Computed values

Crystal & Symmetry & System & measured & Functional & Remark & Calculated energy band gap [eV] \\
\hline
Si1 Zn5 & P$\bar{6}$2m & - & - & HISS+SOC & - & 0.00 \\
Al1 Zn1 Zr2(100) surface & I4/mmm & 10.7 Å thick film & - & HSE06 & - & 0.00 \\
In1 O8 Rb1 Se2 & R$\bar{3}$ & - & - & HSE06 & - & 4.99 \\
LuSeO3F & P-1 & -1.5% biaxial strain in the (001) plane & - & PBE0 & - & 6.52 \\
Au2 Cu1 Ni3 Sn6(10$\bar{1}$0) surface & P$\bar{3}$m1 & 10.6 Å thick film & - & PBEsol & - & 0.00 \\
Al1 Cu1 Ni1 Ti1 & F$\bar{4}$3m & under an applied pressure of 4 GPa & - & AM05 & - & 0.00 \\
Ca1 P2 Sr1 & P$\bar{6}$2m & - & - & HSE06 & - & 1.13 \\
HfMo2N3 & P6322 & (10-10) surface, 4.3 Å film & - & HSE06 & - & 0.00 \\
Tl3PmHo2Se6 & C2/m & - & - & HSE06 & 4f levels left out & 1.71 \\
anticotunnite Mg$_{2}$Ge & - & under biaxial strain of +1.6% in the (001) plane & unstrained Mg2Ge (Fm-3m): band gap 0.54 eV (polycrystal) & HSE06 & - & 0.00 \\
F6 Fr3 Np1 & C2/m & - & - & r2SCAN & - & 0.51 \\
TlCO2H & - & (001) film, about 9 Å thick, with S for the outermost O & - & HISS & - & 3.49 \\